Task: estimate the DFT (PBEsol) result for BeHg4Se5 [I-4] (+0.8% biaxial strain in the (100) plane).
Answer: mean atomic volume 26.1 Å^3/atom

Q: What does r2SCAN with HSE06 band edges give for a film of crystalline Nb₃Al on Al₂O₃ (remark: a learned potential made the glass; doubtful)?
A: The Schottky barrier Φ_p is 4.551 eV.

Q: What does r2SCAN+rVV10 give for In2GaAlTe4 [C2]?
A: The size of the Al NMR quadrupolar coupling C_Q is 2.87 MHz and the highest-frequency Al NQR line is 0.803 MHz.

Task: estimate the DFT (PBEsol) result for Ba₂Sr₂Cu [No. 123].
Answer: average DOS within approximately ±0.4 eV of the Fermi level 1.104 states/eV per atom

Task: estimate the r2SCAN+rVV10 with HSE06 band edges result for a Cd substitutional on Ag in CsAg₅Te₃ [No. 136] (at (x, y, z) = (0.18, 0.82, 0), Wyckoff 4g).
Answer: charge-state transition level (+1/0) referenced to the VBM 0.51 eV and charge-state transition level (+1/0) under the CBM 0.01 eV

Q: What does r2SCAN+rVV10 give for ZnIn2TeS3 [P2/m]?
A: The electron effective mass is 0.26 m_e.

Q: What does r2SCAN-L give for Ti₄Fe [No. 87] (at 12 GPa)?
A: The mean atomic volume is 14.2 Å^3/atom.

Q: What does r2SCAN meta-GGA give for post-perovskite MgGeO₃ [No. 63] (+2% (010) biaxial strain, out-of-plane dimension fixed) (remark: without LO-TO splitting)?
A: The highest Γ-point phonon frequency is 710 cm⁻¹.
As measured, unstrained MgGeO3 (R-3) has a highest zone-centre phonon of 719 cm⁻¹ (powder, 293 K, Raman spectroscopy).

Q: What does derived from the RPA on formation and cohesion (on r2SCAN's orbitals) give for Nb₂S [No. 129]?
A: The negative of the RPA specific enthalpy of formation is 0.973 kJ/g.

Task: estimate the r2SCAN+rVV10 result for SrZnCl₄ [No. 88].
Answer: Pugh's ratio B/G 2.50, longitudinal wave speed c_L 4.34 km/s, transverse wave speed c_T 2.22 km/s, average sound speed v_avg 2.48 km/s, Debye temperature 253 K and minimum lattice thermal conductivity κ_min 0.57 W/(m·K)

Task: estimate the r2SCAN meta-GGA result for ZrSb₂ [No. 58] (remark: metallic, and in good metals electrons carry most of the heat).
Answer: Pugh's ratio B/G 1.60, longitudinal wave speed c_L 4.60 km/s, transverse wave speed c_T 2.68 km/s, average sound speed v_avg 2.98 km/s, Debye temperature 304 K and minimum lattice thermal conductivity κ_min 0.65 W/(m·K)

Task: estimate the r2SCAN meta-GGA result for SrCaYBiO₆ [No. 2].
Answer: modulus of elasticity in shear 68.5 GPa, Young's modulus E 175 GPa, Poisson's coefficient ν 0.28, ρ_calc 6.04 g/cc, bulk modulus −V(∂P/∂V) 131 GPa and elastic anisotropy (universal index) 0.11

Task: estimate the r2SCAN + SOC result for Cs₂TlIrCl₆ [No. 225].
Answer: valence-band spin splitting 0.00 meV, linear spin-splitting coefficient for holes 0.00 eV Å, conduction-band spin splitting Δ_c 0.00 meV and linear spin-splitting coefficient of the conduction band 0.00 eV Å

Task: estimate the DFT-LDA result for Cu₃Ir₄Ge₂ [No. 164] (remark: doubtful: it includes the strain energy of another functional's geometry).
Answer: E_f -0.05 eV/atom

Task: estimate the r2SCAN meta-GGA result for La₂RhGa₁₀ [No. 139] (remark: metallic, and in good metals electrons carry most of the heat).
Answer: longitudinal wave speed c_L 4.21 km/s, transverse wave speed c_T 2.15 km/s, average sound speed v_avg 2.41 km/s, Debye temperature 267 K and minimum lattice thermal conductivity κ_min 0.66 W/(m·K)

Q: What does r2SCAN + SOC give for CaIn₂ [No. 194] (remark: The undoped crystal's own electrons and holes change the coefficient by 10 μV/K or more up to 10²⁰ per cm³ at 300 K, up to 10²¹ at 600 K and up to 10²¹ at 900 K, and the second set's often at heavier doping and lower temperature too. Those values, of which some even have their sign reversed, hang on the overlap, and on giving electrons and holes the same relaxation time. r2SCAN can close a real gap. HSE06 gives these bands no gap)?
A: The 300 K intrinsic carrier concentration is 3.9e+20 per cm³, the 600 K intrinsic carrier concentration is 4.2e+20 per cm³ and the 900 K intrinsic carrier concentration is 4.6e+20 per cm³.